Simulation summary

Formula	Space group	Case	Functional	Remark	Magnetic-ion PDOS normalized to the total DOS at the poorer DMFT gap edge (0 when the gap is absent or determined by a wide band) [%]	Electronic heat capacity coefficient by DMFT [mJ/(mol K²)]	expt.
ZrFeSi	Pnma	-	PBEsol+DMFT at 600 K with a fixed double counting	-	0.00	36.0	-
Ti4Ni4Si7	I4/mmm	-	r2SCAN+DMFT at 600 K with a fixed double counting	-	0.00	15.5	-
Ni5In	P6/mmm	-	PBEsol+DMFT at 600 K with a fixed double counting	-	0.00	49.8	-
NiTi4S8	C2/m	-	PBEsol+DMFT at 600 K with a fixed double counting	-	0.00	12	-
Sr3Ni8B8	C2/m	double counting: fixed, bands: pbesol, kelvin: 600	PBEsol+DMFT at 600 K with a fixed double counting	-	0.00	15	-
NbVCo	Amm2	-	r2SCAN+DMFT at 600 K with a fixed double counting	-	0.00	12.93	-
HfTi2Ni9	P6_3/mmc	double counting: fixed, bands: pbesol, kelvin: 600	PBEsol+DMFT at 600 K with a fixed double counting	-	0.00	12	-
Ti8VCo	P4/m	double counting: fixed, bands: pbesol, kelvin: 600	PBEsol+DMFT at 600 K with a fixed double counting	-	0.00	59	-
Ti5Ni3	P4/mmm	-	PBEsol+DMFT at 600 K with a fixed double counting	-	0.00	25.44	-
HfTi7	Fm-3m	double counting: fixed, bands: pbesol, kelvin: 600	PBEsol+DMFT at 600 K with a fixed double counting	-	0.00	40.8	-
L10 VRh	-	double counting: fixed, bands: pbesol, kelvin: 600	PBEsol+DMFT at 600 K with a fixed double counting	-	0.00	7.2	-
Ti4N	C2/m	double counting: fixed, bands: pbesol, kelvin: 600	PBEsol+DMFT at 600 K with a fixed double counting	-	0.00	7.60	-
ScZr8Co9Ni3Sn9	P31m	-	r2SCAN+DMFT at 600 K with a fixed double counting	-	0.00	132	-
Fe6PdCuAl8	P4/mmm	-	r2SCAN+DMFT at 600 K with a fixed double counting	-	0.00	56	-
Ti5In4Ga	P4/mmm	-	PBEsol+DMFT at 600 K with a fixed double counting	-	0.00	32	-
TlNi2S2	I4/mmm	-	r2SCAN+DMFT at 600 K with a fixed double counting	-	0.00	18.75	Sommerfeld coefficient 30.55 mJ/(mol K²) (below 6 K, from the heat capacity, on a single crystal)
NaFe4Sb12	R3	-	PBEsol+DMFT at 600 K with a fixed double counting	-	0.00	117	NaFe4Sb12 (Im-3): Sommerfeld coefficient 145 mJ/(mol K²) (below 14 K, from the heat capacity, on a polycrystal)
Mg3VCoNi	F-43m	double counting: fixed, bands: pbesol, kelvin: 600	PBEsol+DMFT at 600 K with a fixed double counting	-	0.00	19.8	-
KFe4Sb12 skutterudite	-	double counting: fixed, bands: r2scan, kelvin: 600	r2SCAN+DMFT at 600 K with a fixed double counting	-	0.00	105	-
Ti4V7Al	P-3m1	double counting: fixed, bands: pbesol, kelvin: 600	PBEsol+DMFT at 600 K with a fixed double counting	-	0.00	106	-
Co2Ga3	P-3m1	double counting: fixed, bands: pbesol, kelvin: 600	PBEsol+DMFT at 600 K with a fixed double counting	-	0.00	17.0	-
TiFeAl	I4mm	-	r2SCAN+DMFT at 600 K with a fixed double counting	-	0.00	22.5	-
B20 CoSi	P213	double counting: fixed, bands: r2scan, kelvin: 600	r2SCAN+DMFT at 600 K with a fixed double counting	-	0.00	1.0	CoSi (P213): Sommerfeld coefficient 1.3 mJ/(mol K²)
Co2Sn13	P-1	-	PBEsol+DMFT at 600 K with a fixed double counting	-	0.00	14.7	-
MnP-type PdSi	-	-	PBEsol+DMFT at 600 K with a fixed double counting	-	0.00	1.12	-
Fe2CuGe2	Pmma	-	PBEsol+DMFT at 600 K with a fixed double counting	-	0.00	25.5	Sommerfeld coefficient 25.2 mJ/(mol K²) (at a low temperature, from the heat capacity, on a polycrystal)
Co2BeSi	Fm-3m	double counting: fixed, bands: r2scan, kelvin: 600	r2SCAN+DMFT at 600 K with a fixed double counting	-	0.00	3.6	-
NdNiAl4	Cmcm	-	r2SCAN+DMFT at 600 K with a fixed double counting	4f levels left out	0.00	3.96	-
HfNi5	F-43m	-	PBEsol+DMFT at 600 K with a fixed double counting	-	0.00	28.08	-
L12 NiPt3	Pm-3m	-	PBEsol+DMFT at 600 K with a fixed double counting	-	0.00	28.4	-
Ti3NbAl2	P-3m1	-	PBEsol+DMFT at 600 K with a fixed double counting	-	0.00	19.38	-
Ti2NbAl5	I4/mmm	-	PBEsol+DMFT at 600 K with a fixed double counting	-	0.00	14.96	-